Computed values

According to PBEsol, geikielite (MgO3Ti) (remark: without LO-TO splitting) has a highest optical phonon frequency at Γ of 702 cm^-1. Experimentally, it has a highest zone-centre phonon of 714 cm⁻¹ (powder, 293 K, Raman spectroscopy). At the PBE level, zeta-C3Nb4 shows an atomic volume of 12.5 Å³/atom. At the r²SCAN+rVV10 level, BaGe in Cmcm shows a solar absorptance of a flat surface of 59 %, a −ε1/ε2 at 633 nm of 0.00 and a reflectance at 633 nm of 40 %. According to PBEsol, Mo2PtW in P4/mmm has an electronic density of states near the Fermi level (within about 0.2 eV) of 0.802 states/eV per atom, an average Fermi velocity of 6.057 10⁵ m/s, a G_VRH of 130.6 GPa, an E_VRH of 342.0 GPa, an elastic tensor component C11 of 403.0 GPa and an elastic tensor component C12 of 248.8 GPa. At the r2SCAN level, Ca2LiPd2 in Immm shows a mass density of 4.65 g/cm3, a formation energy ΔEcp relative to the most competing phases of -15 meV per atom, an atomization energy per atom of 3.39 eV per atom and a total DOS at the Fermi energy of 0.35 per eV per atom. At the r2SCAN level, La5Mg4Al in P4/m shows an atomic volume of 30.6 Å³/atom. According to HSE06, AlBr4Cs in Pnma has a computed minimum direct energy gap of 5.63 eV. At the PBE level, γ-Ge3N4 in Fd-3m shows a low-frequency dielectric constant of 16.3. In experiments on Ge3N4 (phase not stated), the static permittivity is 6.5 (film). According to PBEsol+DMFT at 600 K, Y2CrO4 in I4/mmm (double counting: following, kelvin: 600) has a proportion of states on the magnetic ions at the poorer edge of the DMFT band gap, defined as 0 if the gap is absent or set by a broad band of 73 % and an average long-lived magnetic moment of the Cr atoms from DMFT of 3.8 Bohr magnetons. At the PBE level, CrFeO7V in Cc shows a mass density of 1.60 g/cm3, a formation energy ΔEcp relative to the most competing phases of 47 meV per atom and an atomization energy per atom of 5.40 eV per atom. At the HSE06 level, antifluorite Li2Te in Fm-3m shows a computed band gap Eg of 3.38 eV. At the r²SCAN, for the best-conducting or the mean polarisation level, Pt2PdSi in Cmcm shows a lowest plasmon resonance energy (max-conductivity or avg. polarization) of 19.22 eV. According to r2SCAN, AsNa8Pd3 in R-3m (no spin) has a formation energy of -0.20 eV per atom. At the PBE level, HgO2Pb in R-3m (on the lattice of BaHgO2) shows a softest optical mode frequency at q = 0 (negative if unstable) of -44.64 cm^-1. At the rev-vdW-DF2 level, the (100) facet of ordered Ta0.5Nb0.5N in Imm2 (4.4 Å film) shows a computed band gap Eg of 0.00 eV. At the PET-OMat-S (machine-learned potential) level, a neutral Se-on-Pb antisite (SePb) in rock-salt PbSe (32-atom cell, Se-rich) shows a formation energy of 1.43 eV. According to LDA, SrMg2N2 in P-3m1 (+1.6% biaxial strain in the (0001) plane, other dimensions held) (remark: doubtful) has an electron effective mass m* of 0.20 mₑ. At the r2SCAN level, Cs3P2PdRb4 in Cmcm shows an atomic volume of 66.0 Å³/atom. According to PBEsol, ordered Cd0.75Hg0.25S in P-43m has a K0 of 61 GPa. According to PBEsol, C2Hf2MoN in I4mm has a softest optical mode frequency at q = 0 (negative if unstable) of 125.9 cm^-1. According to AM05, AlCuPt in P3m1 has an atomic volume of 13.8 Å³/atom. According to PBE, Cu3Pt in Pm-3m (+2.4% uniaxial strain along [001], other dimensions held) has an electronic density of states near the Fermi level (within about 0.2 eV) of 0.444 states/eV per atom and an average Fermi velocity of 5.175 10⁵ m/s. According to r²SCAN+rVV10, Sr2PtGaGe2 in P3m1 (wavelength: 633, thickness: 10) has a lowest plasma energy ħω_p over all polarisations of 1.05 eV, a middle principal plasma frequency normalised by the highest of 1, a reflectance at 633 nm of 49 %, a −ε1/ε2 at 633 nm of 0.04, a L* colour parameter of 70 and a colour coordinate a* of 3. At the r2SCAN level, Ge2NiY in Immm shows a net spin moment of 0.00 μB/atom.